Mo(SO4)S [P4/nmm] by r2SCAN+U -> density 3.67 g/cm³, energy above competing phases 115 meV/atom
SrZnBi2 [Pnma] by r2SCAN+rVV10 -> field gradient Vzz (Sr) 0.77 ×10²¹ V/m², field gradient's asymmetry (Sr) 0.50, quadrupole coupling size (Sr) 5.69 MHz, highest NQR line (Sr) 0.929 MHz, field gradient Vzz (Zn) -1.45 ×10²¹ V/m², field gradient's asymmetry (Zn) 0.26
La2FePdO6 [C2/m] by r2SCAN+U -> elastic constant (C46) -25.3 GPa
EuAuAs [P63/mmc] by r²SCAN -> net moment 2.33 μB per atom [expt.: saturation moment per atom 2.253 μB (in a saturating field, along c, 2 K, vibrating sample magnetometry)]
LaY2MgCo [P4/mmm] by r2SCAN + SOC -> orbital moments (spins along c, Co) 0.010 μB, orbital moments (spins along a, Co) 0.003 μB
RbScTiBr6 [C2/c] by HSE06 -> sizes of the largest moments within atomic spheres (Ti) 1.62 μB
FeV2Te4 [C2/m] by r²SCAN -> net moment 1.13 μB per atom
Co2InSnO6 [R3], at T = 600 K by r2SCAN+U -> lattice thermal conductivity (a) 6.2 W/(m K), lattice thermal conductivity (b) 6.2 W/(m K), lattice thermal conductivity (c) 5.7 W/(m K)
Ca3Au3Al8 [C2/m] by r²SCAN -> elastic constant (C44) 57.4 GPa, elastic constant (C55) 37.5 GPa, elastic constant (C66) 46.1 GPa, elastic constant (C15) -4.7 GPa, elastic constant (C25) -18.3 GPa, elastic constant (C35) 13.5 GPa
C12H14Cl2N2OS [P-1] by r2SCAN+rVV10 shifted to the HSE06 gap -> onset of direct absorption at 1 per μm 3.85 eV, theoretical onset above band gap 0.00 eV, onset of direct absorption at 10 per μm 4.05 eV, direct absorption at 589 nm 0.00 per μm, efficiency of an ideal solar cell 0.5 μm thick by direct absorption 0.1 %
LaTa3O9 [C2/m], holes by HSE06 + SOC -> Seebeck coefficient at 600 K (doping 1e+18 per cm³) 765 μV/K, Seebeck coefficient at 600 K (doping 1e+19 per cm³) 566 μV/K, Seebeck coefficient at 600 K (doping 1e+20 per cm³) 368 μV/K, Seebeck coefficient at 600 K (doping 1e+21 per cm³) 171 μV/K
CaY2Ge4O12 [Cmme] by r²SCAN -> density 4.57 g/cm³, energy above competing phases 14 meV/atom, cohesive energy 5.75 eV/atom